DFT results

| compound | space group | case | functional | remark | result | measured |
|---|---|---|---|---|---|---|
| GaNi$_{16}$Sr$_{2}$ | R3m, no. 160 | - | r2SCAN meta-GGA | - | average Bader charge of Sr 1.30 e; average Bader charge of Ni -0.19 e; average Bader charge of Ga 0.43 e | - |
| WO$_{2}$Cl$_{2}$ | Pmc2$_{1}$, no. 26 | -1% (100) biaxial strain | HSE06+BSE | - | electron–hole binding energy of the lowest direct excitonic state 0.827 eV | - |
| Bi$_{2}$TeO$_{6}$ | Cmce, no. 64 | - | DFT (PBEsol) | - | V/N 13.4 Å^3/atom | - |
| melt-quenched amorphous Te$_{45}$Se$_{35}$Si$_{15}$Ge$_{5}$ | - | - | r2SCAN+rVV10 | a learned potential made the glass; the alloy has partly unmixed | isochoric specific heat capacity from harmonic phonons at 100 K 0.188 kJ/(kg K); isochoric specific heat capacity from harmonic phonons at 150 K 0.218 kJ/(kg K); isochoric specific heat capacity from harmonic phonons at 200 K 0.235 kJ/(kg K); isochoric specific heat capacity from harmonic phonons at 250 K 0.245 kJ/(kg K); isochoric specific heat capacity from harmonic phonons at 300 K 0.251 kJ/(kg K); isochoric specific heat capacity from harmonic phonons at 400 K 0.258 kJ/(kg K) | - |
| cuspidine-type Ga$_{2}$Pr$_{4}$O$_{9}$ | - | N$_{O}$ center, Wyck. 4e, frac. coords [0.07, 0.75, 0.89] | r2SCAN with HSE06 band edges | - | zero-phonon line energy E$_{ZPL}$ for capture of an electron by the defect with charge 0 3.05 eV; reorganization energy for electron capture by the q = 0 defect 1.21 eV; ⟨ħω⟩ (e⁻ capture, initial q = 0) 51 meV; lower-bound estimate of the Huang–Rhys parameter S for electron trapping in charge state 0 23.5; PL peak position for radiative electron capture by the 0 charge state 1.85 eV | - |
| ZnBa$_{2}$As$_{2}$ | Ibam, no. 72 | (130) surface plane | r2SCAN meta-GGA | - | γ$_{surf}$ 0.49 J/m^2 | - |
| TiCd | P4/nmm | - | PBEsol+DMFT | - | largest paramagnetic-state d-shell local moment at long times 0.117 Bohr magnetons; max. instantaneous d moment 1.704 Bohr magnetons; effective mass enhancement 1.208 | - |
| Au$_{2}$NbTa | P4/mmm, no. 123 | - | DFT (PBEsol) | - | intrinsic resistivity at 300 K 14.3 μΩ cm | - |
| cubic ZrCaO$_{3}$ | - | - | optB86b-vdW | - | V/N 13.9 Å^3/atom | volume = 12.99 Å³/atom (diffraction) |
| Sn$_{8}$Ba$_{13}$Si$_{6}$As$_{22}$ | I-42m, no. 121 | Al$_{Si}$ center, Wyckoff position 8i (0.08, 0.08, 0.6), at the chemical potential limit that most favours the defect | r2SCAN+rVV10 with HSE06 band edges | - | E$_{form}$ at the VBM (q = +1) 1.12 eV; E$_{form}$ at the VBM (q = 0) 0.76 eV; E$_{form}$ at the VBM (q = -1) 0.79 eV | - |
| Ir$_{2}$BaGe$_{2}$ | Fddd, no. 70 | - | r2SCAN meta-GGA | - | modulus of the germanium nuclear quadrupole coupling e²Qq/h 66.8 MHz; frequency of the uppermost Ge NQR line 10.9 MHz | - |
| PuInRb$_{2}$O$_{6}$ | Fm-3m, no. 225 | - | r2SCAN meta-GGA | - | absolute local spin moment on Pu including SOC 1.10 Bohr magnetons | - |
| CuTlCsCl$_{6}$ | C2, no. 5 | - | r2SCAN+U+rVV10 | - | V/N 31.5 Å^3/atom | - |
| FeK$_{3}$O$_{4}$ | Pnma, no. 62 | (001) surface plane, K$_{2}$O-terminated, with O beneath | r2SCAN+U | - | μ$_{loc}$ (topmost Fe atoms) 2.33 Bohr magnetons | - |
| Ga$_{3}$P$_{2}$Sb | I-4m2, no. 119 | - | DD-PBE0 | - | calculated VBM–CBM gap 0.85 eV | Ga3P2Sb (alloy, F-43m): band gap = 1.7 eV (film, spectroscopic ellipsometry) |
| B$_{8}$O | Cm, no. 8 | - | r2SCAN meta-GGA | - | rigidity modulus 200 GPa; elastic modulus (E) 458 GPa | - |